| crystal | symmetry | case | functional | remark | average volume per atom [Å3/atom] | lab value |
|---|---|---|---|---|---|---|
| Y8CSe3S3 | R-3m, rhombohedral | - | DFT-r2SCAN | - | 23 | - |
| Ag2Au2Zn7 | C2/m, monoclinic | - | DFT-r2SCAN | - | 15 | - |
| LaY2Mg | P4mm | - | DFT-r2SCAN | - | 32 | - |
| Hf2ZrVN4 | P4mm | - | DFT-HSE06 | not the ground state; doubtful | 11 | - |
| Ag6Mg7Al4Se16 | I-43m, cubic | - | r2SCAN+rVV10 | - | 25 | - |
| ZrRh2Li | P4/mmm | - | MACE-MPA-0 (machine-learned potential) | - | 15 | - |
| zinc-blende aluminum arsenide | - | - | DFT-PBEsol | - | 23 | volume 22.67 Å³/atom (diffraction) |
| La5YCu6 | Immm, orthorhombic | - | DFT-r2SCAN | - | 24 | - |
| HfZrTiNi3PdAs4 | Pm, monoclinic | - | DFT-r2SCAN | - | 16 | - |
| KErS2 | R-3m | - | MS-PBEl | not the ground state | 26 | volume 25.17 Å³/atom (296 K, diffraction) |
| ordered AlP0.5Sb0.5 | R3m, rhombohedral | at a pressure of 1 GPa | MS-B86bl | - | 25 | - |
| SrCdGeS4 | Ama2 | - | r2SCAN+rVV10 | - | 24 | - |
| Al3.75Ru0.25C3 | R-3m | random alloy | DFT-r2SCAN | - | 12 | - |
| LaCu2BiO2Te2 | Cmm2, orthorhombic | - | SevenNet-0 (machine-learned potential) | - | 21 | - |
| MgHg3RhNi | C2/m, monoclinic | - | r2SCAN+rVV10 | - | 20 | - |
| Sc2Mo | Cmcm, orthorhombic | - | DFT-r2SCAN | - | 21 | - |